First-principles data

We ran PBEsol on zinc-blende BeSe (space group F-43m) (at 4 GPa) and found that its lattice constant a is 5.052 Å, its density is 4.534 g/cm³, its mean distance to the nearest neighbour is 2.187 Å, its shortest distance from Se to its first shell of neighbours is 2.187 Å, its longest distance from Se to its first shell of neighbours is 2.187 Å and its change in volume is -4.467 %. In the lab, BeSe (cF8, F-43m) at ambient pressure shows a = 5.14 Å. In the lab, BeSe (sphalerite, F-43m) at ambient pressure shows a density of 4.315 g/cm³.

We ran r²SCAN on hexagonal YbCuGe (space group P6_3/mmc, #194) and found that its phonon-limited resistivity at 300 K along the best direction in r2SCAN is 27.39 μΩ cm, its ratio of the highest to the lowest resistivity by direction in r2SCAN is 1.61, its phonon-limited resistivity at 77 K by Ziman's formula in r2SCAN is 6.43 μΩ cm, its rise of the phonon-limited resistivity with temperature at 300 K in r2SCAN is 0.346 % per K, its Drude lifetime of the electrons at 300 K in r2SCAN is 10.3 fs and its plasma energy in r2SCAN is 3.89 eV.

We ran PET-OMAD-S (machine-learned potential) on AlB2-type tantalum diboride (remark: without LO-TO splitting) and found that its highest zone-center phonon frequency is 777 cm⁻¹.

We ran r²SCAN on orthorhombic YPd2Cu3 (space group Imm2, #44) and found that its volume is 15.6 Å³ per atom.

We ran PBEsol on tetragonal CaNi2P2 (space group I4/mmm, #139) and found that its resistivity times mean free path, ρλ (along c) is 9.681 10⁻¹⁶ Ω m².

We ran r²SCAN on MgZrN2 (space group Fd-3m) and found that its theoretical band gap is 1.12 eV.

When L21 Co2TiSi (no spin) is calculated with r²SCAN, the formation energy is -0.52 eV per atom. Measurements on Co2TiSi (Fm-3m) find a formation enthalpy of -245.6 kJ/mol, or -0.6364 eV/atom (powder, 298 K, high-temperature direct synthesis calorimetry).

We ran DD-RSH-CAM with spin-orbit coupling on In2GaAlP4 (space group I-42m) and found that its theoretical excess of the least direct gap over the band gap by DD-RSH-CAM is 0.00 eV.

When hexagonal SrAs (space group P-62m, #189) is calculated with PBEsol, the formation energy is -1.08 eV per atom.

When tetragonal NaGdO2 (space group I4_1/amd, #141) is calculated with r²SCAN, the formation energy is -2.95 eV per atom.

When tetragonal KAuI3 (space group I4/mmm, #139) is calculated with r²SCAN+rVV10, the volume is 39.3 Å³ per atom. Measurements on KAuI3 (P21/c) find a volume of 39.01 Å³/atom (diffraction).

When Re3MnRu (space group C2/m) is calculated with r²SCAN, the net magnetic moment is 0.00 μB per atom.

When H2Si2O3 (space group I213) is calculated with PBE, the density is 1.10 g/cm³, the energy above competing phases is 18 meV/atom and the cohesive energy is 5.06 eV/atom. In the lab, H2Si2O3 (R-3) shows a density of 1.88 g/cm³ (293 K).

When tetragonal LiCa4Ge3 (space group I4/mcm, #140) is calculated with r²SCAN, the density is 3.07 g/cm³, the energy above competing phases is 33 meV/atom, the cohesive energy is 3.34 eV/atom and the states at Fermi level is 0.76 per eV per atom.

We ran r²SCAN+rVV10 on trigonal K3Nb3O6(BO3)2 (space group P31m, #157) and found that its density is 3.85 g/cm³, its energy above competing phases is 4 meV/atom and its cohesive energy is 6.28 eV/atom.

We ran r²SCAN on hexagonal Hf2NiSiP (space group P6_3/mmc, #194) and found that its formation energy is -1.07 eV per atom.